Computed values

| crystal | symmetry | measured | theory | result |
|---|---|---|---|---|
| KNiScS3 | P21/m | - | r2SCAN meta-GGA | E_hull 51 meV atom⁻¹; E_coh per atom 4.53 eV atom⁻¹; calculated density 2.89 g/cm3 |
| C14H17N5OS2Zn | P-1 | - | r2SCAN+rVV10 | E_hull 232 meV atom⁻¹; E_coh per atom 4.65 eV atom⁻¹; calculated density 1.62 g/cm3 |
| Ac5GaTe8 | I-4 | - | r2SCAN+rVV10 | E_hull 24 meV atom⁻¹; E_coh per atom 4.74 eV atom⁻¹; calculated density 7.53 g/cm3; energy of formation including the spin-orbit interaction -1.710 eV atom⁻¹ |
| Li2NpHfO6 | P21/c | - | r2SCAN meta-GGA | E_hull 65 meV atom⁻¹; E_coh per atom 6.11 eV atom⁻¹; calculated density 7.44 g/cm3; energy of formation including the spin-orbit interaction -3.050 eV atom⁻¹ |
| Rb2MgSnF6 | Fm-3m | - | r2SCAN meta-GGA | E_hull 78 meV atom⁻¹; E_coh per atom 4.22 eV atom⁻¹; calculated density 4.29 g/cm3; energy of formation including the spin-orbit interaction -3.040 eV atom⁻¹ |
| LiSn2As3 | Cc | - | r2SCAN+rVV10 | E_hull 4 meV atom⁻¹; E_coh per atom 3.21 eV atom⁻¹; calculated density 4.91 g/cm3; energy of formation including the spin-orbit interaction -0.256 eV atom⁻¹ |
| MgCo3O(PO4)3 | P-1 | - | r2SCAN+U | E_hull 78 meV atom⁻¹; calculated density 3.73 g/cm3 |
| silver indium ditelluride | P-4m2 | AgInTe2 (I-42d): cohesive energy 2.68 eV per atom (heat of atomization), formation enthalpy -115 kJ/mol (at 298 K, by electromotive force measurements); AgInTe2 (chalcopyrite, I-42d): density 6.12 g/cm³ (X-ray) | r2SCAN+rVV10 | E_hull 10 meV atom⁻¹; E_coh per atom 3.02 eV atom⁻¹; calculated density 5.94 g/cm3; energy of formation including the spin-orbit interaction -0.309 eV atom⁻¹ |
| C6H16O4SSn | P-1 | - | r2SCAN+rVV10 | E_hull 148 meV atom⁻¹; E_coh per atom 4.07 eV atom⁻¹; calculated density 1.94 g/cm3; energy of formation including the spin-orbit interaction -0.442 eV atom⁻¹ |
| AlSiTe | R-3m | - | r2SCAN+rVV10 | E_hull 0.0 meV atom⁻¹; E_coh per atom 3.98 eV atom⁻¹; calculated density 3.73 g/cm3; energy of formation including the spin-orbit interaction -0.288 eV atom⁻¹ |
| Cm4Si3S12 | R3c | - | r2SCAN meta-GGA | E_hull 12 meV atom⁻¹; E_coh per atom 4.97 eV atom⁻¹; calculated density 5.84 g/cm3; total moment μ_tot 0.00 μB per formula unit; energy of formation including the spin-orbit interaction -1.553 eV atom⁻¹ |
| Li4CuWO6 | C2 | - | r2SCAN meta-GGA | E_hull 68 meV atom⁻¹; E_coh per atom 4.99 eV atom⁻¹; calculated density 5.70 g/cm3; energy of formation including the spin-orbit interaction -2.051 eV atom⁻¹ |
| Cs4V2Se7 | C2/m | - | r2SCAN+rVV10 | E_hull 62 meV atom⁻¹; E_coh per atom 3.61 eV atom⁻¹; calculated density 4.14 g/cm3 |
| aluminum orthoniobate | Pnc2 | - | r2SCAN meta-GGA | E_hull 40 meV atom⁻¹; E_coh per atom 6.62 eV atom⁻¹; calculated density 5.04 g/cm3 |
| PbCdZnF6 | P-31c | - | r2SCAN meta-GGA | E_hull 42 meV atom⁻¹; E_coh per atom 3.69 eV atom⁻¹; calculated density 5.92 g/cm3; energy of formation including the spin-orbit interaction -2.466 eV atom⁻¹ |
| Ac2PaSnN5 | Cmc21 | - | r2SCAN meta-GGA | E_hull 0.0 meV atom⁻¹; E_coh per atom 5.72 eV atom⁻¹; calculated density 9.68 g/cm3; energy of formation including the spin-orbit interaction -1.215 eV atom⁻¹ |
| C13H15N3O2S | P-1 | - | r2SCAN+rVV10 | E_hull 198 meV atom⁻¹; E_coh per atom 4.82 eV atom⁻¹; calculated density 1.46 g/cm3 |
| AmCl5 | P-1 | - | r2SCAN+rVV10 | E_hull 70 meV atom⁻¹; E_coh per atom 3.13 eV atom⁻¹; calculated density 4.36 g/cm3; energy of formation including the spin-orbit interaction -1.613 eV atom⁻¹ |
| Cs3BeF5 | I4/mcm | - | r2SCAN meta-GGA | E_hull 0.0 meV atom⁻¹; E_coh per atom 4.35 eV atom⁻¹; calculated density 4.53 g/cm3 |
| Mn2PdO6 | C2/m | - | r2SCAN+U+rVV10 | E_hull 75 meV atom⁻¹; calculated density 5.34 g/cm3 |
| C12H23BrO3 | P-1 | - | r2SCAN+rVV10 | E_hull 125 meV atom⁻¹; E_coh per atom 4.29 eV atom⁻¹; calculated density 1.49 g/cm3 |
| Na2Co(CO3)2 | P-1 | - | r2SCAN+U | E_hull 3 meV atom⁻¹; calculated density 3.26 g/cm3 |
| phase III nitrate of potash | - | KNO3 (Pnma): cohesive energy 1804.1 kJ/mol (enthalpy of atomisation at 298 K); KNO3 (α, Pnma): density 2.11 g/cm³ (289 K) | r2SCAN meta-GGA | E_hull 0.0 meV atom⁻¹; E_coh per atom 3.89 eV atom⁻¹; calculated density 2.22 g/cm3 |
| brannerite-type thorium titanate | - | density 6.13 g/cm³ (synthetic, calcined hydroxides, X-ray diffraction), formation enthalpy -3097 kJ/mol (298 K, oxide melt drop solution calorimetry) | r2SCAN meta-GGA | E_hull 0.0 meV atom⁻¹; E_coh per atom 7.21 eV atom⁻¹; calculated density 6.06 g/cm3; energy of formation including the spin-orbit interaction -3.616 eV atom⁻¹ |